Simulation summary

ordered AlAs₀.₅Sb₀.₅ in P4̄m2 by DFT (PBEsol) => lattice parameter a 4.183 Å, c-axis lattice parameter 5.921 Å, ρ 4.018 g cm⁻³, average nearest-neighbor distance ⟨dNN⟩ 2.532 Å, smallest first-neighbour distance of aluminum 2.500 Å, largest Al–ligand distance in the first coordination shell 2.628 Å
wurtzite gallium nitride in P6₃mc by DFT (PBEsol) => lattice parameter a 3.183 Å, c-axis lattice parameter 5.185 Å, ρ 6.113 g cm⁻³, average nearest-neighbor distance ⟨dNN⟩ 1.946 Å, average distance d_avg from Ga to the 4 nearest atoms 1.948 Å [measured: a = 3.19, c = 5.19 Å (wurtzite, 300 K), density = 6.15 g/cm³ (wurtzite)]
wurtzite InN in P63mc, Ga substituting for In, 1 in 18 by r2SCAN meta-GGA => lattice parameter a 3.530 Å, c-axis lattice parameter 5.699 Å, ⟨d⟩ from the doped site to its 4 NNs 1.991 Å, ΔV/V (per-atom volumes) -1.666 %
antifluorite sodium sulfide, at 4 gigapascals by DFT (PBEsol) => lattice parameter a 6.268 Å, ρ 2.105 g cm⁻³, average nearest-neighbor distance ⟨dNN⟩ 2.714 Å, smallest first-neighbour distance of sulfur 2.714 Å, largest S–ligand distance in the first coordination shell 2.714 Å, volume change -10.03 % [measured: Na2S (C1, Fm-3m) at ambient pressure: density = 1.856 g/cm³; Na2S (fluorite, Fm-3m) at ambient pressure: a = 6.53 Å (X-ray diffraction)]
B1 rubidium iodide, at 1 gigapascals by DFT (PBEsol) => lattice parameter a 7.120 Å, ρ 3.908 g cm⁻³, average nearest-neighbor distance ⟨dNN⟩ 3.560 Å, smallest first-neighbour distance of iodine 3.560 Å, largest I–ligand distance in the first coordination shell 3.560 Å, volume change -7.187 % [measured: RbI (rock salt, Fm-3m) at ambient pressure: a = 7.33 Å (298 K), density = 3.551 g/cm³ (single crystal, 295 K, X-ray)]
B2 RuV in Pm3̄m by r2SCAN meta-GGA => lattice parameter a 2.990 Å, ρ 9.442 g cm⁻³, average nearest-neighbor distance ⟨dNN⟩ 2.590 Å, average distance d_avg from V to the 8 nearest atoms 2.590 Å [measured: a = 3.003 Å (polycrystal, X-ray diffraction)]
gamma-CuTi in P4/nmm by DFT (PBE) => lattice parameter a 3.125 Å, c-axis lattice parameter 5.917 Å, ρ 6.404 g cm⁻³, average nearest-neighbor distance ⟨dNN⟩ 2.605 Å, min. internuclear distance 2.568 Å [measured: a = 3.12, c = 5.92 Å (B11); CuTi (amorphous): density = 6.25 g/cm³]
C₃NbTa₂ in I4/mmm by DFT (PBEsol) => lattice parameter a 3.141 Å, c-axis lattice parameter 13.34 Å, ρ 12.38 g cm⁻³, average nearest-neighbor distance ⟨dNN⟩ 2.205 Å
HfN₃Zr₂ in I4/mmm by DFT (PBEsol) => lattice parameter a 3.206 Å, c-axis lattice parameter 13.61 Å, ρ 9.561 g cm⁻³, average nearest-neighbor distance ⟨dNN⟩ 2.247 Å
rock salt lead selenide in Fm3̄m, at 2 gigapascals by DFT (PBEsol) => lattice parameter a 6.034 Å, ρ 8.653 g cm⁻³, average nearest-neighbor distance ⟨dNN⟩ 3.017 Å, smallest first-neighbour distance of lead 3.017 Å, largest Pb–ligand distance in the first coordination shell 3.017 Å, volume change -3.394 % [measured: PbSe (halite, Fm-3m) at ambient pressure: a = 6.124 Å (298 K); PbSe (rock salt, Fm-3m) at ambient pressure: density = 8.26 g/cm³]
ordered Ba₀.₅Sr₀.₅Al₄ in Cmmm by DFT (PBE) => lattice parameter a 6.373 Å, cell length b 11.31 Å, c-axis lattice parameter 6.409 Å, ρ 3.169 g cm⁻³, average nearest-neighbor distance ⟨dNN⟩ 2.837 Å
chalcopyrite copper indium telluride, at 1.5 gigapascals by DFT (PBEsol) => lattice parameter a 6.127 Å, c-axis lattice parameter 12.28 Å, ρ 6.249 g cm⁻³, average nearest-neighbor distance ⟨dNN⟩ 2.595 Å, smallest first-neighbour distance of copper 2.530 Å, largest Cu–ligand distance in the first coordination shell 2.530 Å [measured: CuInTe2 (I-42d) at ambient pressure: a = 6.179, c = 12.36 Å; CuInTe2 (chalcopyrite, I-42d) at ambient pressure: density = 6.1 g/cm³]
ordered In₀.₂₅Ga₀.₂₅Al₀.₅Sb in Pmm2, at 2 gigapascals by DFT (PBEsol) => lattice parameter a 4.362 Å, cell length b 8.742 Å, c-axis lattice parameter 6.139 Å, ρ 5.146 g cm⁻³, average nearest-neighbor distance ⟨dNN⟩ 2.644 Å, smallest first-neighbour distance of antimony 2.613 Å
Mo₂Zr Laves phase, at 10 gigapascals by DFT (PBEsol) => lattice parameter a 7.418 Å, ρ 9.213 g cm⁻³, average nearest-neighbor distance ⟨dNN⟩ 2.774 Å, smallest first-neighbour distance of molybdenum 2.623 Å, largest Mo–ligand distance in the first coordination shell 2.623 Å, volume change -4.387 % [measured: Mo2Zr (C15, Fd-3m) at ambient pressure: a = 7.596 Å; Mo2Zr (C15 Laves, Fd-3m) at ambient pressure: density = 8605 kg/m³, or 8.605 g/cm³ (polycrystal, X-ray density)]
cubic antiperovskite IK₃O by DFT (PBEsol) => lattice parameter a 5.268 Å, ρ 2.955 g cm⁻³, average nearest-neighbor distance ⟨dNN⟩ 2.852 Å, smallest first-neighbour distance of iodine 3.725 Å, largest I–ligand distance in the first coordination shell 3.725 Å [measured: a = 5.283 Å (diffraction structure determination)]
O3-lithium cobalt oxide, -1.2% equibiaxial strain in (0001) by DFT (PBEsol) => lattice parameter a 2.781 Å, c-axis lattice parameter 13.91 Å, ρ 5.231 g cm⁻³, average nearest-neighbor distance ⟨dNN⟩ 1.942 Å, smallest first-neighbour distance of cobalt 1.899 Å, largest Co–ligand distance in the first coordination shell 1.899 Å [measured: unstrained LiCoO2 (hexagonal, ordered rocksalt, R-3m): a = 2.815, c = 14.05 Å (298 K); unstrained LiCoO2 (layered, R-3m): density = 5.1 g/cm³ (theoretical density)]
antiperovskite BiCa₃N in Pm3̄m by DFT (PBEsol) => lattice parameter a 4.849 Å, ρ 4.999 g cm⁻³, average nearest-neighbor distance ⟨dNN⟩ 2.625 Å, average distance d_avg from Ca to the 2 nearest atoms 2.425 Å [measured: a = 4.888 Å (cubic Pm3m anti-perovskite, 305 K)]
WVC2 in Pmm2 by DFT (PBEsol) => lattice parameter a 2.757 Å, cell length b 2.852 Å, c-axis lattice parameter 4.924 Å, ρ 11.10 g cm⁻³, average nearest-neighbor distance ⟨dNN⟩ 2.135 Å
3C-silver by DFT (PBEsol) => lattice parameter a 4.055 Å, ρ 10.75 g cm⁻³, average nearest-neighbor distance ⟨dNN⟩ 2.867 Å, smallest first-neighbour distance of silver 2.867 Å, largest Ag–ligand distance in the first coordination shell 2.867 Å [measured: a = 4.08 Å, density = 10.5 g/cm³ (cubic close-packed)]
SiC (silicon carbide) in P3m1 by DFT (PBEsol) => lattice parameter a 3.081 Å, c-axis lattice parameter 7.831 Å, ρ 3.103 g cm⁻³, average nearest-neighbor distance ⟨dNN⟩ 1.795 Å, smallest first-neighbour distance of carbon 1.605 Å, largest C–ligand distance in the first coordination shell 1.890 Å [measured: SiC (α, P63mc): density = 3.2 g/cm³ (ceramic, sintered)]
β-lead dioxide in P4₂/mnm by r2SCAN meta-GGA => lattice parameter a 4.993 Å, c-axis lattice parameter 3.413 Å, ρ 9.336 g cm⁻³, average nearest-neighbor distance ⟨dNN⟩ 2.170 Å, average distance d_avg from Pb to the 6 nearest atoms 2.178 Å [measured: a = 4.93, c = 3.37 Å (rutile), density = 9.42 g/cm³ (plattnerite, natural mineral)]
B2 AgSc, at 7.5 gigapascals by DFT (PBEsol) => lattice parameter a 3.305 Å, ρ 7.031 g cm⁻³, average nearest-neighbor distance ⟨dNN⟩ 2.862 Å, smallest first-neighbour distance of silver 2.862 Å, largest Ag–ligand distance in the first coordination shell 2.862 Å, volume change -6.695 % [measured: AgSc (CsCl type, Pm-3m) at ambient pressure: a = 3.412 Å (298 K)]
3R-molybdenum diselenide by PBE+D3(BJ) => lattice parameter a 3.284 Å, c-axis lattice parameter 18.98 Å, ρ 7.135 g cm⁻³, average nearest-neighbor distance ⟨dNN⟩ 2.528 Å, average distance d_avg from Se to the 3 nearest atoms 2.528 Å [measured: a = 3.292, c = 19.392 Å (3-layer polytype, powder); MoSe2 (P63/mmc): density = 6.9 g/cm³]
MAX-phase AlNTi₂, +1% equibiaxial strain in (0001) by DFT (PBEsol) => lattice parameter a 2.994 Å, c-axis lattice parameter 13.44 Å, ρ 4.351 g cm⁻³, average nearest-neighbor distance ⟨dNN⟩ 2.257 Å, smallest first-neighbour distance of titanium 2.071 Å, largest Ti–ligand distance in the first coordination shell 2.071 Å [measured: unstrained AlNTi2 (H phase, P63/mmc): density = 4.3 g/cm³ (from X-ray lattice parameters); unstrained AlNTi2 (P63/mmc): a = 2.989, c = 13.614 Å (powder)]
CdCl2-type nickel chloride, substitutional selenium on the chlorine site, biaxial ε∥ = -2% on (0001), 12.5% Se by rev-vdW-DF2 => lattice parameter a 3.380 Å, c-axis lattice parameter 17.21 Å, ⟨d⟩ from the doped site to its 3 NNs 2.378 Å, ΔV/V (per-atom volumes) 0.094 %
chalcopyrite lithium gallium telluride by DFT (PBEsol) => lattice parameter a 6.318 Å, c-axis lattice parameter 11.77 Å, ρ 4.693 g cm⁻³, average nearest-neighbor distance ⟨dNN⟩ 2.649 Å [measured: a = 6.338, c = 11.701 Å (chalcopyrite, 300 K, powder XRD)]
C₄MoTaW₂ in Pmm2 by DFT (PBEsol) => lattice parameter a 2.920 Å, cell length b 5.669 Å, c-axis lattice parameter 5.071 Å, ρ 13.70 g cm⁻³, average nearest-neighbor distance ⟨dNN⟩ 2.179 Å
Mg₂Si (magnesium silicide) in Fm3̄m by DFT (PBEsol) => lattice parameter a 6.325 Å, ρ 2.014 g cm⁻³, average nearest-neighbor distance ⟨dNN⟩ 2.739 Å [measured: a = 6.34 Å (antifluorite), density = 2 g/cm³ (300 K, X-ray)]
rutile iridium oxide, -1.2% equibiaxial strain in (001) by DFT (PBEsol) => lattice parameter a 4.418 Å, c-axis lattice parameter 3.178 Å, ρ 12.01 g cm⁻³, average nearest-neighbor distance ⟨dNN⟩ 1.938 Å, smallest first-neighbour distance of iridium 1.938 Å, largest Ir–ligand distance in the first coordination shell 1.983 Å [measured: unstrained IrO2 (P42/mnm): density = 11.7 g/cm³; unstrained IrO2 (rutile, P42/mnm): a = 4.49, c = 3.14 Å]
ordered ZnS₀.₅Te₀.₅ in P3m1, -1% equibiaxial strain in (0001) by DFT (PBEsol) => lattice parameter a 3.995 Å, c-axis lattice parameter 6.684 Å, ρ 5.219 g cm⁻³, average nearest-neighbor distance ⟨dNN⟩ 2.390 Å, smallest first-neighbour distance of tellurium 2.552 Å, largest Te–ligand distance in the first coordination shell 2.628 Å
AlB₂ (aluminum diboride) in P6/mmm by DFT (PBEsol) => lattice parameter a 3.001 Å, c-axis lattice parameter 3.263 Å, ρ 3.172 g cm⁻³, average nearest-neighbor distance ⟨dNN⟩ 1.948 Å, average distance d_avg from Al to the 12 nearest atoms 2.380 Å [measured: a = 3.003, c = 3.251 Å (hexagonal), density = 3.19 g/cm³ (298 K)]
BN (boron nitride) in P6̄m2, -3% equibiaxial strain in (0001) by rev-vdW-DF2 => lattice parameter a 2.437 Å, ρ 2.462 g cm⁻³, average nearest-neighbor distance ⟨dNN⟩ 1.407 Å, smallest first-neighbour distance of nitrogen 1.407 Å, largest N–ligand distance in the first coordination shell 1.407 Å, ε⊥ (normal to the (0001) plane) -0.113 % [measured: unstrained BN (zincblende, F-43m): density = 3.45 g/cm³ (298 K); unstrained BN (α-BN, graphite type, P-6m2): a = 2.504, c = 6.674 Å]